{"formula": "MgAl₃SiO₆(BO₃)", "sg": "Pnma, no. 62", "xc": "r²SCAN", "density of states effective mass for electrons [m0]": 0.51, "NC (300 K) [per cm³]": 9.1e+18, "energy of the next conduction band above the lowest one [eV]": 1.22, "hole effective mass mh* [m0]": 5.6, "hole density-of-states effective mass [m0]": 5.0, "effective density of states in the valence band at 300 K [per cm³]": 2.8e+20}
{"formula": "Sn₄Zr₄CN", "sg": "C2/m, no. 12", "xc": "PET-OMat-S (machine-learned potential)", "lowest zone-centre optic mode frequency (negative when imaginary) [cm-1]": -92.86}
{"formula": "SrZr₀.₅Sn₀.₅O₃/KTaO₃ heterostructure on a (001) KTaO₃ substrate", "xc": "a dielectric-dependent hybrid+SOC", "remark": "this method failed a lab check: barrier for electrons", "ΔEc (second layer relative to the first layer) [eV]": -2.616}
{"formula": "La₂Pd₆BAs", "sg": "R3̄m, no. 166", "xc": "r²SCAN", "ΔEf [eV atom⁻¹]": -0.80}
{"formula": "Rb₂YBiS₄", "sg": "P2/m, no. 10", "xc": "r²SCAN+rVV10", "n(Rb 4p) per atom summed over filled states": 6.0, "rubidium 4p band centre (filled states only, valence band top at zero) [eV]": -10.47, "n(Y 4d) per atom summed over filled states": 1.7, "n(Bi 6s) per atom summed over filled states": 2.0, "bismuth 6s band centre (filled states only, valence band top at zero) [eV]": -9.52, "n(Bi 6p) per atom summed over filled states": 2.1}
{"formula": "Ti(CO3)2", "sg": "P21/c", "case": "(011) surface, ending in O (out of CO) over C (out of CO) and O, from the bulk band edges", "xc": "r²SCAN", "surface electron affinity (EA) [eV]": 6.49}
{"formula": "RbFeTeO₆", "sg": "P312, no. 149", "xc": "r²SCAN+U", "local magnetic moment on Fe [Bohr magnetons]": 2.77}
{"formula": "LB4", "sg": "I4₁cd, no. 110", "xc": "SCAN", "ΔEf [eV atom⁻¹]": -2.62, "expt.": "formation enthalpy = -803.6 kcal/mol (polycrystal, 298 K, solution calorimetry)"}
{"formula": "Bi3Se4", "sg": "R-3m", "case": "Bi and Se on each other's sites, charge: 0", "xc": "r²SCAN+rVV10", "defect formation energy E_form of a closely spaced antisite pair [eV]": 0.05}
{"formula": "Ge₃Sb₂SeTe₅", "sg": "R3m, no. 160", "xc": "HSE", "density of states N(E) averaged over approximately EF ± 0.4 eV [states/eV per atom]": 0.230}
{"formula": "MgCu4ZnAl2", "sg": "P4/mmm", "xc": "r²SCAN", "reflectivity at 450 nm [%]": 66, "reflectivity at 550 nm [%]": 62, "reflectivity at 633 nm [%]": 59, "reflectivity at 650 nm [%]": 58}
{"formula": "GeAs4Se8", "sg": "F-43m", "xc": "the study of doping limits (r²SCAN+rVV10, against HSE06's band edges)", "n-type doping limit below the CBM [eV]": 0.15, "p-type doping limit relative to the valence band maximum [eV]": -0.02, "lower of the n-type and p-type doping limits [eV]": -0.02}
{"formula": "Ba₂Ir₂Zn₃Ga", "sg": "Cm, no. 8", "xc": "r²SCAN", "average QTAIM charge of Ba [e]": 1.20, "average QTAIM charge of Ir [e]": -1.38, "average QTAIM charge of Zn [e]": 0.08, "average QTAIM charge of Ga [e]": 0.12}
{"formula": "Pd₆Cu₂Ag", "sg": "Fmmm, no. 69", "xc": "r²SCAN", "L*": 84, "a*": 0.00, "color parameter b*": 5, "C*": 5}
{"formula": "carbon dioxide", "sg": "Pa3̄, no. 205", "xc": "r²SCAN+D3(BJ)", "volume per atom [Å^3/atom]": 13.8, "expt.": "volume = 14.82 Å³/atom (150 K, diffraction)"}
{"formula": "K₃(B₁₂H₁₂)Br", "sg": "R3̄m, no. 166", "xc": "r²SCAN", "electric field gradient (EFG) Vzz at potassium nuclei [×10²¹ V/m²]": -1.26, "EFG asymmetry parameter η at the K site": 0.26, "magnitude of the K quadrupole coupling constant [MHz]": 1.83, "highest ν_NQR(K) [MHz]": 0.927, "electric field gradient (EFG) Vzz at bromine nuclei [×10²¹ V/m²]": -1.88, "EFG asymmetry parameter η at the Br site": 0.00}
{"formula": "Al₂Ru", "sg": "Pmmm, no. 47", "xc": "PBEsol+DMFT", "largest long-lived d-shell local moment in the paramagnetic state [Bohr magnetons]": 0.000, "maximum instantaneous local moment of a d shell [Bohr magnetons]": 1.372, "ratio of the quasiparticle effective mass to the band mass": 1.079}
{"formula": "EuCr(PO4)2", "sg": "C2/c", "xc": "HSE", "theoretical Eg [eV]": 1.02}
{"formula": "zirconium nitride iodide", "sg": "R3̄m, no. 166", "xc": "r²SCAN+SOC", "remark": "The undoped crystal's own electrons and holes change the coefficient by 10 μV/K or more up to 10¹⁸ per cm³ at 600 K and up to 10¹⁹ at 900 K, and the second set's often at heavier doping and lower temperature too. Those values hang on the gap, and on giving electrons and holes the same relaxation time. r2SCAN usually makes a gap too narrow. HSE06 gives these bands a gap of 1.07 eV", "300 K thermoelectric power (TEP) without doping [μV K⁻¹]": 191, "600 K thermoelectric power (TEP) without doping [μV K⁻¹]": 56, "900 K thermoelectric power (TEP) without doping [μV K⁻¹]": 17}
{"formula": "Ti5ZnAl4", "sg": "P4/mmm", "case": "neutral Ti vacancy (site 1 of 3), 40-atom cell", "xc": "OFR2", "density of states N(E) averaged over approximately EF ± 0.4 eV [states/eV per atom]": 0.861}
{"formula": "Pt₃In₇", "sg": "Im3̄m, no. 229", "case": "negative charge carriers (e⁻)", "xc": "r²SCAN+SOC", "remark": "The undoped crystal's own electrons and holes change the coefficient by 10 μV/K or more up to 10²¹ per cm³ at 300 K, up to 10²¹ at 600 K and up to 10²¹ at 900 K, and the second set's often at heavier doping and lower temperature too. Those values, of which some even have their sign reversed, hang on the overlap, and on giving electrons and holes the same relaxation time. HSE06 gives these bands no gap", "thermoelectric power at 900 K and a carrier density of 1e+18 cm⁻³ [μV K⁻¹]": -2, "thermoelectric power at 900 K and a carrier density of 1e+19 cm⁻³ [μV K⁻¹]": -2, "thermoelectric power at 900 K and a carrier density of 1e+20 cm⁻³ [μV K⁻¹]": -1, "thermoelectric power at 900 K and a carrier density of 1e+21 cm⁻³ [μV K⁻¹]": 3}
{"formula": "stannite Cu₂ZnSiTe₄", "case": "Ca_Cu, 1 in 8", "xc": "r²SCAN", "unit cell dimension a [Å]": 6.064, "c lattice constant [Å]": 12.10, "avg. dopant–NN distance (4 neighbors) [Å]": 2.949, "atomic volume change ΔΩ/Ω0 [%]": 4.622}
{"formula": "Ag₇NiF₁₂", "sg": "R3̄, no. 148", "xc": "r²SCAN+U", "elastic stiffness C15 [GPa]": -2.7}
{"formula": "Ca₂Rh₃Au", "sg": "R3̄m, no. 166", "xc": "r²SCAN", "Ca 3d contribution to N(EF) in states per eV per Ca atom": 0.099, "Rh 4d contribution to N(EF) in states per eV per Rh atom": 0.95, "Au 5d contribution to N(EF) in states per eV per Au atom": 0.14}